With PBEsol, we obtain for LuGa3 (Pm-3m) an average volume per atom of 17.7 A^3/atom. In the lab, LuGa3 (Pm-3m) shows a volume of 18.11 Å³/atom (diffraction).